First-principles data

## Sc6Ge2PS3 (space group C2/m)
r2SCAN meta-GGA results
P 3p electron count per atom (filled states): 4.1
mean energy of the filled phosphorus 3p states measured from the Fermi level: -3.31 eV
S 3p electron count per atom (filled states): 4.8
mean energy of the filled sulfur 3p states measured from the Fermi level: -4.96 eV

## Sr3MgAl (space group Cmcm)
r2SCAN meta-GGA results
remark: metallic, and in good metals electrons carry most of the heat
B/G ratio: 1.44
longitudinal wave velocity: 3.77 km/s
vt: 2.26 km/s
average sound velocity: 2.50 km/s
TD: 222 K
minimum lattice thermal conductivity κ_min: 0.41 W/m·K

## ZrRuNiAl (space group No. 216)
DFT-LDA results
softest optical mode frequency at q = 0 (negative if unstable): 172.4 cm-1

## YbCuW2O8 (space group P2/c), (011) surface, ending in O (out of CuO) over half a plane of O, Cu (out of CuO) and W
r2SCAN meta-GGA results
change in distance of the outermost O atoms from the slab midplane on relaxation: 0.00 Å

## Co4ZnGa11 (space group No. 10)
DFT (PBEsol) results
modulus of rigidity: 68 GPa
modulus of elasticity in tension: 172 GPa

## Sr2AgZnN (space group No. 11)
r2SCAN meta-GGA results
electric field gradient Vzz at Ag: 9.12 ×10²¹ V/m²
EFG asymmetry parameter η at the Ag site: 0.84
electric field gradient Vzz at Zn: -14.4 ×10²¹ V/m²
EFG asymmetry parameter η at the Zn site: 0.34
magnitude of the Zn quadrupole coupling constant: 42.5 MHz
highest Zn NQR frequency: 12.5 MHz

## RbMnPuCl6 (space group No. 163)
r²SCAN+U+rVV10 results
total magnetic moment per atom: 0.0 μB/atom

## In2SiS3 (space group No. 2)
r²SCAN with spin–orbit coupling results
remark: The undoped crystal's own electrons and holes change the coefficient by 10 μV/K or more up to 10¹⁸ per cm³ at 900 K, and the second set's often at heavier doping and lower temperature too. Those values hang on the gap, and on giving electrons and holes the same relaxation time. r2SCAN usually makes a gap too narrow. HSE06 gives these bands a gap of 1.02 eV
intrinsic S at T = 600 K (DOS scattering model): 269 μV/K
intrinsic S at T = 900 K (DOS scattering model): 225 μV/K

## Zr6BSb2 (space group No. 189)
r2SCAN meta-GGA results
⟨V_Bader⟩(Zr): 17.8 Å^3
⟨V_Bader⟩(B): 17.8 Å^3
⟨V_Bader⟩(Sb): 30.4 Å^3

## BaMg3 (space group No. 63)
r2SCAN meta-GGA results
plasma frequency: 3.36 eV
√⟨v_F²⟩: 4.70 ×10⁵ m/s
ρλ: 21.7 ×10⁻¹⁶ Ω m²
smallest intraband plasma frequency: 3.08 eV
plasma frequency along the direction where it is highest: 3.69 eV
ρ × λ (best axis): 18.6 ×10⁻¹⁶ Ω m²

## LuRhAl (space group No. 62)
r2SCAN meta-GGA results
44 component of the elastic stiffness tensor in Voigt notation: 67.2 GPa
55 component of the elastic stiffness tensor in Voigt notation: 43.0 GPa
66 component of the elastic stiffness tensor in Voigt notation: 39.9 GPa

## P-4m2 Si3Ge(110) [diamond structure (100)]/Fd-3m Ge(100) interface, fit 2
r²SCAN+rVV10 results
ideal work of separation: 2.75 J/m^2
shortest cross-interface distance d_min: 2.41 Å
interfacial dipole step Δ_dip: 0.03 eV

## Sc2AuZn (space group No. 59)
r2SCAN meta-GGA results
unscreened free-electron (Drude) plasma energy: 3.52 eV
unscreened plasma energy (minimum over polarisation directions): 1.85 eV
lowest-energy plasmon: 12.70 eV
percentage of solar radiation absorbed by an opaque slab: 47 %
luminous transmittance of a 10 nm thick film: 36 %
width of the photon-energy range with hyperbolic dispersion: 0.10 eV

## beta-Si3N4 (space group P63/m), Al on Si's site
PBE0 results
E(0/-) - E_VBM: 0.97 eV

## Cu6B12O25 (space group C2)
r²SCAN+U results
remark: the magnetic order is undecided
maximum on-site magnetic moment: 1.28 Bohr magnetons
saturation magnetisation μ_0M_s: 0.06 T
energy advantage of parallel spin alignment over the best alternative arrangement: -4 meV per magnetic atom

## ScPdAg2 (space group No. 216)
r2SCAN meta-GGA results
reflectance (λ = 450 nm): 42 %
reflectance (λ = 550 nm): 27 %
reflectance (λ = 633 nm): 33 %
reflectance (λ = 650 nm): 50 %

## ReNi5Al (space group No. 123), on the lattice of MnNi5Al
r2SCAN meta-GGA results
B0: 194 GPa

## ScPtCu4 (space group No. 216)
r2SCAN meta-GGA results
Sc 3d electron count per atom (filled states): 1.9
mean energy of the filled scandium 3d states measured from the Fermi level: -2.59 eV
Pt 5d electron count per atom (filled states): 9.2
mean energy of the filled platinum 5d states measured from the Fermi level: -3.11 eV
Cu 3d electron count per atom (filled states): 9.7
mean energy of the filled copper 3d states measured from the Fermi level: -3.19 eV

## CaY2O4 (space group No. 63), N substituting for O, site 4a at 0 0 0
r²SCAN with HSE06 band edges results
zero-phonon energy for electron capture at a centre of charge 0: 2.67 eV

## titanium monotelluride (space group No. 129), neutral vacancy on the Ti sublattice, 32-atom cell, Te-rich
r²SCAN+D3(BJ) results
formation energy E_f: -0.4 eV

## silver fluoride (space group No. 59)
r2SCAN meta-GGA results
Ag 4d electron count per atom (filled states): 9.9
mean energy of the filled silver 4d states measured from the Fermi level: -1.72 eV
F 2p electron count per atom (filled states): 5.7
mean energy of the filled fluorine 2p states measured from the Fermi level: -4.13 eV

## NiAs-type magnesium selenide
r2SCAN meta-GGA results
B0: 66 GPa
experiment: MgSe (Fm-3m): bulk modulus = 62.8 GPa (powder, energy-dispersive X-ray diffraction under pressure)

## Ag2Al2Se3S (space group No. 5), conduction electrons
r²SCAN with spin–orbit coupling results
300 K Seebeck coefficient when doped to 1e+18 carriers per cubic centimeter: -280 μV/K
300 K Seebeck coefficient when doped to 1e+19 carriers per cubic centimeter: -111 μV/K
300 K Seebeck coefficient when doped to 1e+20 carriers per cubic centimeter: -29 μV/K

## Co3Rh2 (space group No. 139)
r2SCAN meta-GGA results
saturation magnetisation μ_0M_s: 1.52 T
spin polarization ratio at the Fermi level: -56 %